Computed values

We ran PET-OMAD-S (machine-learned potential) on N<sub>2</sub>NbTi (P-6m2) and found that its lowest ω<sub>opt</sub>(Γ) (< 0 if imaginary) is 209.4 cm⁻¹, its direction-averaged CLTE at 300 K is 7.617 ppm/K, its linear thermal expansion coefficient perpendicular to the c axis at 300 K is 6.705 ppm/K, its c-axis coefficient of thermal expansion (CTE) at 300 K is 9.441 ppm/K, its heat-capacity-weighted average of the mode Grüneisen parameters at 300 K is 2.062 and its C<sub>p</sub> at 300 K is 74.68 J/(mol K).

We ran PET-OMAD-S (machine-learned potential) on IrRu<sub>2</sub> (P-3m1) and found that its lowest ω<sub>opt</sub>(Γ) (< 0 if imaginary) is 113.6 cm⁻¹, its direction-averaged CLTE at 300 K is 6.834 ppm/K, its linear thermal expansion coefficient perpendicular to the c axis at 300 K is 6.893 ppm/K, its c-axis coefficient of thermal expansion (CTE) at 300 K is 6.715 ppm/K, its heat-capacity-weighted average of the mode Grüneisen parameters at 300 K is 2.384 and its C<sub>p</sub> at 300 K is 71.70 J/(mol K).

In the lab, TaAl3 (I4/mmm) shows a linear thermal expansion coefficient of 11.7 10⁻⁶/K. We ran DFT-PBEsol on D022 TaAl3 (I4/mmm) and found that its lowest ω<sub>opt</sub>(Γ) (< 0 if imaginary) is 162.8 cm⁻¹, its direction-averaged CLTE at 300 K is 8.772 ppm/K, its linear thermal expansion coefficient perpendicular to the c axis at 300 K is 8.403 ppm/K, its c-axis coefficient of thermal expansion (CTE) at 300 K is 9.511 ppm/K, its heat-capacity-weighted average of the mode Grüneisen parameters at 300 K is 1.561 and its C<sub>p</sub> at 300 K is 89.28 J/(mol K).

Experiment gives IIn (Cmcm) at ambient pressure a linear thermal expansion coefficient of 21 10⁻⁶/K (along b, 295 K, room-temperature value quoted from Sidorov et al.), a heat capacity of 12.394 cal/(mol K) (298 K) and a standard entropy of 130 J/(mol K) (298 K). We ran DFT-PBEsol on IIn (Cmcm) (at 4 GPa) and found that its lowest ω<sub>opt</sub>(Γ) (< 0 if imaginary) is 29.69 cm⁻¹, its direction-averaged CLTE at 300 K is 19.08 ppm/K, its heat-capacity-weighted average of the mode Grüneisen parameters at 300 K is 1.779, its C<sub>p</sub> at 300 K is 50.78 J/(mol K) and its third-law entropy at 298.15 K is 104.72 J/(mol K).